The (001) facet of F2MgMnO8P2V (space group P-1, no. 2) (O-terminated, with V beneath and, on the other side, O-terminated, with PF, O and O beneath) was studied in DFT (r2SCAN), where its average surface energy equals 1.14 J/m² and its tensile surface stress averaged over both faces and all in-plane directions equals -1.3 N/m.
Within the Bethe-Salpeter equation (on r²SCAN's bands), Al2AuCs3Fe2H12 (space group P-1, no. 2) is found to have a Bethe-Salpeter binding energy Eb of the first singlet exciton of 1.460 eV, an E(first bright exciton) − E(S1) of 1164 meV, an energy difference ΔE between the first non-dark singlet state and the lowest singlet state of 1164 meV, a total oscillator strength of the first bright excitonic transition of 0.17 per nm³, a f_osc (first bright exciton, optimal polarization) of 0.5 per nm³ and an exciton singlet–triplet splitting of 465.8 meV.
Co3Pt (space group Cmmm, no. 65) was studied in DFT (r2SCAN), where its L* equals 83, its CIELAB a* equals 1, its b* (CIELAB color) equals -1 and its C* value in CIELAB color space equals 1.
An oxygen vacancy in tetragonal perovskite O3SnSr (lattice site 4a (0 0 0.25), growth environment most favourable for its incorporation) was studied in r²SCAN with HSE06 band edges, where its formation energy (EF = Eg/2) equals -0.39 eV.
BaCuO6Se2 (space group C2/c, no. 15) was studied in DFT (r2SCAN), where its elastic tensor component C46 equals -9.6 GPa.
Cu3La2P4Pd (space group P-4m2, no. 115) was studied in DFT (r2SCAN), where its volume-normalised absorption cross-section of a small spherical particle in water over 400–700 nm equals 13 μm²/μm³ and its volume-normalised absorption cross-section of a small spherical particle in water over 700–1350 nm equals 6.9 μm²/μm³.
Within hybrid DFT (HSE06), Ac2MgN4Si (space group P2_1/m, no. 11) is found to have a calculated energy band gap of 2.17 eV.
A chemically disordered alloy of (GaxAl1−x)2O3 (x = 0.75) (space group C2/m, no. 12) was studied in hybrid DFT (HSE06), where its calculated Eg^SOC equals 4.63 eV, its calculated Eg^dir equals 4.73 eV and its calculated bowing constant of the band gap equals 0.78 eV. As measured, Ga1.5Al0.5O3 (alloy, monoclinic beta, C2/m) has a band gap of 5.15 eV (film, XPS energy loss onset).
BaMg2Sn2 (space group P4/nmm, no. 129) was studied in DFT (r2SCAN), where its volume-normalised absorption cross-section of a small spherical particle in water over 400–700 nm equals 12 μm²/μm³ and its volume-normalised absorption cross-section of a small spherical particle in water over 700–1350 nm equals 5.1 μm²/μm³.
Within DFT (r2SCAN), RhRu3Y4 (space group P4/mmm, no. 123) is found to have an ε2 at 0.5 eV excluding the intraband (Drude) term of 35, an ε2 at 0.75 eV excluding the intraband (Drude) term of 19, an ε2 at 1 eV excluding the intraband (Drude) term of 12, an ε2 at 1.25 eV excluding the intraband (Drude) term of 10, an ε2 at 1.5 eV excluding the intraband (Drude) term of 10 and an ε2 at 2 eV excluding the intraband (Drude) term of 11.
AlMo4S8 (space group R3m, no. 160) was studied in hybrid DFT (HSE06), where its calculated energy band gap equals 1.00 eV.
AlH6La (space group R-3m, no. 166) was studied in DFT (r2SCAN), where its mean Bader basin volume V_Bader of La equals 19.8 Å^3, its mean Bader basin volume V_Bader of Al equals 4.5 Å^3 and its mean Bader basin volume V_Bader of H equals 8.8 Å^3.